Measured properties

compound	conventional cell volume (measured) [Å³]
SiC (α, P63mc, Z = 6)	124.3
YbSn2Pd (Cmcm, 16 atoms per cell, diffraction)	362.1
C10H5FN2 (P-1, Z = 2, 293 K, diffraction)	423.9
TlBa2CaCu2O7 (Tl-1212, P4/mmm, Z = 1)	189.3